DFT (LDA) predicts that ClK (at 2 GPa) has a volume per atom of 26.3 Å^3/atom. Experiment gives ClK (Fm-3m) at ambient pressure a volume of 30.94 Å³/atom (diffraction). DFT-r2SCAN gives orthorhombic NbW (Cmmm, #65) a volume per atom of 16.9 Å^3/atom. r²SCAN+rVV10 predicts that tetragonal Cd4MnTe5 (I-4, #82) has a volume per atom of 33.9 Å^3/atom. MS2 predicts that B1 CHf has a volume per atom of 12.4 Å^3/atom. DFT (LDA) gives orthorhombic Se2Si (Ibam, #72) (remark: doubtful: it relaxed to a cell whose proportions differ from the given one's by over 8%) a volume per atom of 26.0 Å^3/atom. Experimentally, Se2Si (Ibam) has a volume of 28.28 Å³/atom (diffraction). DFT-PBE gives PtSn4 (Ccce) a volume per atom of 24.8 Å^3/atom. In the lab, it shows a volume of 23.39 Å³/atom (diffraction). r²SCAN+D4 predicts that tetragonal Au6S2Se (P42/nnm, #134) has a volume per atom of 25.4 Å^3/atom. r²SCAN+rVV10 predicts that cubic MgPb6Pr (Fm-3m, #225) has a volume per atom of 28.9 Å^3/atom. PET-OMat-S (machine-learned potential) gives Y3ScPt4Bi4 (P-43m) a volume per atom of 25.0 Å^3/atom. DFT-r2SCAN gives rhombohedral AgAu4InY2 (R-3m, #166) a volume per atom of 20.6 Å^3/atom. PBE+D3(BJ) gives 2H-SZn a volume per atom of 19.5 Å^3/atom. In experiments on it, the volume is 19.81 Å³/atom (diffraction). rev-vdW-DF2 predicts that SbF3 (Ama2) has a volume per atom of 16.2 Å^3/atom. In experiments on it, the volume is 16.76 Å³/atom (diffraction).